DFT results

Crystal & Space group & System & Method & Volume [Å³ per atom] & experiment \\
\hline
ScAu2Ga & Fm-3m, No. 225 & - & r2SCAN+rVV10 & 17.4 & - \\
Ga4GeSiTe2 & I-4, No. 82 & - & r2SCAN & 26.2 & - \\
InGe7 & P-43m, No. 215 & - & r2SCAN & 24.4 & - \\
BaScO(BO3) & P-6, No. 174 & - & r2SCAN & 13.8 & - \\
Pb2TiReO6 & Imma & - & r2SCAN+U & 13.8 & - \\
Rb2CdI4 & I4/mmm, No. 139 & - & MS2 & 46.0 & - \\
CsLu2F7 & Cmmm, No. 65 & - & HSE06 & 17.2 & - \\
RbAlSe2 & I-42d, No. 122 & - & r2SCAN & 30.2 & - \\
RbAu & I41/amd, No. 141 & - & r2SCAN & 36.7 & RbAu (Pm-3m): volume 34.41 Å³/atom (293 K, diffraction) \\
epsilon-Ti2N & - & +2.4% axial strain in the [110] direction & CHGNet 0.3.0 (machine-learned potential) & 12.5 & unstrained Ti2N (P42/mnm): volume 12.37 Å³/atom (diffraction) \\
KFeCoAs2 & P4/nmm, No. 129 & - & r2SCAN & 20.1 & - \\
LaPt & Cmcm & - & r2SCAN & 25.3 & - \\
Ru6SiP2 & P-62m, No. 189 & - & r2SCAN & 13.3 & - \\
CdZnS2 & P3m1, No. 156 & - & Stillinger-Weber (force field) & 22.1 & - \\
InTe & Fm-3m & at 6 GPa & PBEsol & 26.5 & InTe (Fm-3m) at ambient pressure: volume 29.22 Å³/atom (diffraction) \\
BeHCl & P212121, No. 19 & - & r2SCAN & 14.0 & - \\